DFT results

PBEsol+DMFT gives NiRu2W in No. 139 a γ of 11.984 mJ/(mol K²).

PBEsol+DMFT gives SnTi in No. 139 a γ of 6.216 mJ/(mol K²).

PBEsol+DMFT predicts that OsMnSi4 in No. 123 has a γ of 6.624 mJ/(mol K²).

PBEsol+DMFT predicts that GaFe2MoN in No. 123 has a γ of 82.00 mJ/(mol K²).

PBEsol+DMFT gives Ta2HfVC3 in P1 a γ of 8.323 mJ/(mol K²).

PBEsol+DMFT predicts that NiRu3 in No. 44 has a γ of 12.376 mJ/(mol K²).

PBEsol+DMFT gives CoIrHfSc in No. 216 a γ of 13.928 mJ/(mol K²).

PBEsol+DMFT predicts that ZrV2Ga4 in I4/mmm has a γ of 5.474 mJ/(mol K²).

PBEsol+DMFT predicts that Ni2TaB2 in No. 139 has a γ of 8.675 mJ/(mol K²).

PBEsol+DMFT predicts that Ti2Si in No. 140 has a γ of 4.077 mJ/(mol K²).

PBEsol+DMFT gives AlRuY in No. 187 a γ of 4.839 mJ/(mol K²).

PBEsol+DMFT gives Co3Al2Si in P-3m1 a γ of 29.490 mJ/(mol K²).

PBEsol+DMFT gives a (0001) thin film of Nb2Ta2Hf (about 10 Å thick (on the ordered crystal's own axes), with Mo for the outermost Ta) a γ of 14.990 mJ/(mol K²).

PBEsol+DMFT predicts that AlCuCo2 in No. 123 has a γ of 28.668 mJ/(mol K²).

PBEsol+DMFT predicts that NiTa7 in No. 200 has a γ of 30.960 mJ/(mol K²).

PBEsol+DMFT predicts that the (001) surface plane of florenskyite (FeTiP) (6.7 Å film) has a γ of 28.848 mJ/(mol K²).

PBEsol+DMFT predicts that Mn2C in No. 140 (on the lattice of Mn2B) has a γ of 19.143 mJ/(mol K²).

PBEsol+DMFT predicts that Fe3V2S4 in No. 8 has a γ of 61.308 mJ/(mol K²).

PBEsol+DMFT predicts that NiZrSi in No. 139 has a γ of 6.303 mJ/(mol K²).

PBEsol+DMFT gives Ta2NbW5 in P-4m2 a γ of 8.688 mJ/(mol K²).

PBEsol+DMFT gives a CuNi2(001) slab in No. 15 (4.0 Å film) a γ of 71.49 mJ/(mol K²).

PBEsol+DMFT gives Ga4Mn in No. 229 a γ of 19.270 mJ/(mol K²). In experiments on it, the Sommerfeld coefficient is 9.15 mJ/(mol K²) (at low temperatures, by relaxation calorimetry, on several crystals glued together).

PBEsol+DMFT predicts that AlCo2V in No. 123 has a γ of 33.824 mJ/(mol K²).

PBEsol+DMFT predicts that Zn2PtPdO4 in No. 166 (2 + 2 superlattice) has a γ of 12.896 mJ/(mol K²).

PBEsol+DMFT predicts that the (100) surface of YNi2Sb2 in P4/nmm (4.4 Å film) has a γ of 6.315 mJ/(mol K²).

PBEsol+DMFT predicts that TiTa2GeSi5 in No. 5 has a γ of 5.157 mJ/(mol K²).

PBEsol+DMFT predicts that SnCoSi in No. 216 has a γ of 4.056 mJ/(mol K²).

PBEsol+DMFT gives Ni2CoTa in No. 69 a γ of 10.772 mJ/(mol K²).

PBEsol+DMFT gives RhCu2Ga in P4/mmm (+1% uniaxial strain along [110]) a γ of 2.160 mJ/(mol K²).

PBEsol+DMFT gives Pd5Ag4 in I4/m a γ of 11.898 mJ/(mol K²).

PBEsol+DMFT predicts that TaCo2Si2 in No. 139 (-1.2% biaxial strain in the (100) plane) has a γ of 5.930 mJ/(mol K²).

PBEsol+DMFT predicts that HfRuFe4 in F-43m has a γ of 103.74 mJ/(mol K²).